Q: What does r²SCAN+rVV10 give for ZnSr2N2 in I4/mmm?
A: The shear modulus is 39 GPa and the elastic modulus (E) is 99 GPa.

Task: estimate the r²SCAN+rVV10 result for K2MgNi3O8 in C2/m.
Answer: shear modulus 52 GPa and elastic modulus (E) 132 GPa

Task: estimate the DFT-r2SCAN result for LiTi2O2 in R-3m.
Answer: shear modulus 97.6 GPa and elastic modulus (E) 238 GPa

Q: What does DFT-PBE give for half-Heusler lithium zinc nitride?
A: The shear modulus is 83 GPa and the elastic modulus (E) is 200 GPa.

Task: estimate the DFT-r2SCAN result for NiW4B4H in Immm.
Answer: shear modulus 175 GPa and elastic modulus (E) 447 GPa

Task: estimate the DFT-r2SCAN result for Re2Gd in P63/mmc.
Answer: shear modulus 37 GPa and elastic modulus (E) 104 GPa

In experiments on V2Ta (Fd-3m), the shear modulus is 47.8 GPa (10 K, resonant ultrasound spectroscopy). In experiments on V2Ta (alloy, Im-3m), the Young's modulus is 143.8 GPa (295 K, resonant ultrasound spectroscopy).
Q: What does DFT-PBE give for C15 V2Ta in Fd-3m?
A: The shear modulus is 34 GPa and the elastic modulus (E) is 97 GPa.

Q: What does DFT-r2SCAN give for Te4O11F2 in C2/c?
A: The shear modulus is 84 GPa and the elastic modulus (E) is 198 GPa.

Q: What does DFT-r2SCAN give for InPtY in P-62m (spin polarisation off)?
A: The shear modulus is 33 GPa and the elastic modulus (E) is 90 GPa.

Task: estimate the DFT-r2SCAN result for FeReB in Pnma (spin polarisation off).
Answer: shear modulus 178 GPa and elastic modulus (E) 462 GPa

Task: estimate the DFT-r2SCAN result for UFe2P2 in I4/mmm (no spin).
Answer: shear modulus 128 GPa and elastic modulus (E) 322 GPa

Q: What does DFT-r2SCAN give for rock-salt lanthanum antimonide (spin polarisation off)?
A: The shear modulus is 33 GPa and the elastic modulus (E) is 83 GPa.

Task: estimate the r²SCAN+rVV10 result for C20Sb3O2F5 in P1.
Answer: shear modulus 53 GPa and elastic modulus (E) 129 GPa

Task: estimate the r²SCAN+rVV10 result for BiTlK2 in Fm-3m.
Answer: shear modulus 12.1 GPa and elastic modulus (E) 30.2 GPa

Task: estimate the r²SCAN+rVV10 result for HgTl2Te2 in Pbam.
Answer: shear modulus 5 GPa and elastic modulus (E) 14 GPa

Task: estimate the r²SCAN+rVV10 result for Sn2Pb2AuRb3 in Pmmn.
Answer: shear modulus 8 GPa and elastic modulus (E) 20.8 GPa

Task: estimate the DFT-r2SCAN result for Ca(O2)2 in C2/m.
Answer: shear modulus 28 GPa and elastic modulus (E) 74 GPa

Task: estimate the r²SCAN+rVV10 result for In3Sc in I4/mmm.
Answer: shear modulus 42 GPa and elastic modulus (E) 104 GPa

Task: estimate the DFT-PBE result for SnMgCa in Pnma.
Answer: shear modulus 29 GPa and elastic modulus (E) 71 GPa

Task: estimate the r²SCAN+rVV10 result for LaAlTeO6 in P-31c.
Answer: shear modulus 66.5 GPa and elastic modulus (E) 174 GPa

Task: estimate the DFT-r2SCAN result for LaTlF6 in P21/m.
Answer: shear modulus 31 GPa and elastic modulus (E) 82 GPa

Task: estimate the DFT-r2SCAN result for Ir2YbSi2 in I4/mmm.
Answer: shear modulus 107 GPa and elastic modulus (E) 266 GPa

Q: What does r²SCAN+rVV10 give for P8Cl in C2/m?
A: The shear modulus is 16 GPa and the elastic modulus (E) is 41 GPa.

Q: What does DFT-PBE give for Th3P4-type Ce3S4?
A: The shear modulus is 36 GPa and the elastic modulus (E) is 92 GPa.

Task: estimate the r²SCAN+rVV10 result for PbTl2O2 in Pnma.
Answer: shear modulus 7 GPa and elastic modulus (E) 18 GPa

Q: What does DFT-r2SCAN give for Al4Sc2LuGd in P4/mmm?
A: The shear modulus is 41 GPa and the elastic modulus (E) is 105 GPa.

Task: estimate the r²SCAN+rVV10 result for Ba2BH4Br3 in R3m.
Answer: shear modulus 10.2 GPa and elastic modulus (E) 27.4 GPa

Task: estimate the DFT-r2SCAN result for MnVP4 in Cm.
Answer: shear modulus 125 GPa and elastic modulus (E) 288 GPa

Q: What does DFT-r2SCAN give for Sn3Rh2NiGd3 in P-62m?
A: The shear modulus is 45 GPa and the elastic modulus (E) is 119 GPa.

Task: estimate the r²SCAN+U result for FeTiO4H in Pc.
Answer: shear modulus 98 GPa and elastic modulus (E) 248 GPa

Q: What does r²SCAN+U give for orthorhombic chromium orthovanadate?
A: The shear modulus is 63 GPa and the elastic modulus (E) is 159 GPa.

Q: What does DFT-r2SCAN give for Ni4YB in P6/mmm?
A: The shear modulus is 83.5 GPa and the elastic modulus (E) is 216 GPa.